| formula | symmetry | theory | B0 [GPa] | observed |
|---|---|---|---|---|
| Rb2LaBiS4 | P2/m | PET-OMAD-S (machine-learned potential) | 38 | - |
| CuAuO2 | R-3m | r²SCAN | 171 | - |
| La2Au | Pnma | r²SCAN | 45 | - |
| AsNbO4 | P-1 | SevenNet-0+D3(BJ) (machine-learned potential) | 45 | - |
| C2H6ONCl | P21/m | r2SCAN+rVV10 | 18 | - |
| BiRhTe | P213 | r²SCAN | 103 | - |
| Cs2AlHF4 | P4/mmm | LDA | 37 | - |
| PtSbSe | P213 | r²SCAN | 107 | - |
| Y3InN | Pm-3m | r²SCAN | 92 | - |
| SrCaAl4O8 | Pm | SevenNet-0 (machine-learned potential) | 139 | - |
| Sc7In | Fm-3m | r²SCAN | 58 | - |
| rock-salt calcium monotelluride | Fm-3m | r2SCAN+rVV10 | 42 | bulk modulus = 42 GPa (powder) |